First-principles data

Task: estimate the r2SCAN+rVV10 result for Tl3Ca2UTe6 (C2/m).
Answer: largest spin moment within a sphere 1.78 μB

Q: What does DFT-r2SCAN give for Ba3Al (Cmcm, No. 63)?
A: The largest spin moment within a sphere is 0.09 μB.

Task: estimate the r2SCAN+rVV10 result for manganese selenogallate (MnGa2Se4) (P-42m, No. 111).
Answer: largest spin moment within a sphere 4.24 μB
Experimentally, MnGa2Se4 (I-4) has an ordered moment of 4.8 μB (for Mn, neutron powder diffraction at 4.2 and 3 K).

Q: What does DFT-r2SCAN give for Yb(SeO3)Cl (Pnma, No. 62)?
A: The largest spin moment within a sphere is 0.93 μB.